LuVSe4 (space group I4_1/amd)
functional: PET-OMAD-S+D3(BJ) (machine-learned potential)
remark: without LO-TO splitting
highest-frequency Γ mode without LO–TO splitting: 400 cm^-1

Ga5AlP2As4 (space group R3)
functional: HSE06@PBE
calculated VBM–CBM gap: 1.61 eV

hexagonal LaH3O3 (space group P63/m)
functional: SevenNet-0 (machine-learned potential)
cell volume per atom: 10.4 Å³/atom

hcp Ru (space group P63/mmc), (0001) surface, 10.7 Å film
functional: GGA-PBE
⟨dNN⟩: 2.610 Å
height difference between the highest and lowest nuclei in the film: 8.446 Å
min. internuclear distance: 2.596 Å

Mo4S3Te5 (space group Cm), -2.25% uniaxial strain along [100], other dimensions held
functional: rev-vdW-DF2
calculated smallest direct gap: 0.308 eV

ordered HgSe0.25S0.75 (space group P-43m)
functional: GGA-PBEsol
transverse sound velocity vt of the polycrystalline aggregate: 1.393 km/s
elastic Debye temperature θD: 157.3 K

LiNbN2 (space group Pnma)
functional: r²SCAN
net spin moment: 0.00 μB per atom

antifluorite Li2O
functional: GGA-PBE
cell volume per atom: 8.3 Å³/atom
experiment: volume 8.23 Å³/atom (diffraction)

NbSe2Br2 (space group C2/m)
functional: rev-vdW-DF2
net spin moment: 0.00 μB per atom

Li3BaHg2 (space group P6/mmm)
functional: r²SCAN
density: 6.23 g/cm³
energy above the lowest-energy combination of other phases: 18 meV per atom
cohesive energy Ec: 1.65 eV per atom
N(EF): 0.39 per eV per atom

Fe2O2(CO3) (space group Imm2)
functional: GGA-PBE
density: 3.75 g/cm³
energy above the lowest-energy combination of other phases: 77 meV per atom
cohesive energy Ec: 5.39 eV per atom

ZrNbCN (space group P3m1)
functional: GGA-PBEsol
minimum optical phonon frequency ω_min at the Γ point (imaginary modes negative): 191.2 cm^-1
phonon-limited basal-plane resistivity at 300 K: 27.92 μΩ cm
phonon-limited resistivity along the c axis at 300 K: 13.39 μΩ cm
electron-phonon coupling parameter: 0.276
electronic MFP λe (T = 300 K): 12.28 nm

Mn(BF4)F (space group C2/c)
functional: r²SCAN+U
cell volume per atom: 14.0 Å³/atom

RuNi (space group R-3m)
functional: r²SCAN
cell volume per atom: 12.2 Å³/atom

γ-CuBr, at p = 1.5 GPa
functional: B3LYP
calculated VBM–CBM gap: 1.92 eV
experiment: CuBr (cubic, F-43m) at ambient pressure: band gap 2.94 eV (300 K, direct)

Rb2IBr (space group P4/mmm)
functional: GGA-PBEsol
density: 3.514 g/cm³
⟨dNN⟩: 3.547 Å
mean I–neighbor distance (6 nearest neighbors): 3.547 Å
mean Br–neighbor distance (6 nearest neighbors): 3.547 Å